Computed values

HfB2O5 [P21/c] was studied in vdW-DF-cx, where its effective isotropic shear modulus μ equals 143 GPa, its E (polycrystalline average) equals 356 GPa, its orientation-averaged Poisson's ratio equals 0.245, its elastic stiffness constant C11 equals 404 GPa, its elastic stiffness constant C12 equals 144 GPa and its elastic stiffness constant C13 equals 110 GPa.

V2AlC MAX phase was studied in PBE, where its effective isotropic shear modulus μ equals 133 GPa, its E (polycrystalline average) equals 317 GPa, its orientation-averaged Poisson's ratio equals 0.193, its elastic stiffness constant C11 equals 338 GPa, its elastic stiffness constant C12 equals 72.7 GPa and its elastic stiffness constant C13 equals 102 GPa. When it is measured, the shear modulus is 116 GPa (polycrystal, ultrasonic speeds of sound), the Young's modulus is 277 GPa (polycrystal, sound velocity) and the Poisson's ratio is 0.2 (211 MAX phase).

Ta [Im-3m] was studied in OFR2, where its effective isotropic shear modulus μ equals 65.6 GPa, its E (polycrystalline average) equals 178 GPa, its orientation-averaged Poisson's ratio equals 0.357, its elastic stiffness constant C11 equals 281 GPa, its elastic stiffness constant C12 equals 171 GPa and its elastic stiffness constant C13 equals 171 GPa. Measurements on it find a shear modulus of 70 GPa, a Young's modulus of 186 GPa (body-centered cubic, 298 K), a Poisson's ratio of 0.342 (fiber), a C11 of 267 GPa (bcc) and a C12 of 161 GPa (bcc, single crystal, 298 K).

C15 ZrMo2 [Fd-3m] was studied in optB88-vdW, where its effective isotropic shear modulus μ equals 53.8 GPa, its E (polycrystalline average) equals 148 GPa, its orientation-averaged Poisson's ratio equals 0.372, its elastic stiffness constant C11 equals 253 GPa, its elastic stiffness constant C12 equals 163 GPa and its elastic stiffness constant C13 equals 163 GPa. Experimentally, ZrMo2 (Fd-3m) has a shear modulus of 66.1 GPa (C15 Laves, polycrystal, corrected for porosity, sample contains 5% Mo, pulse-echo ultrasound).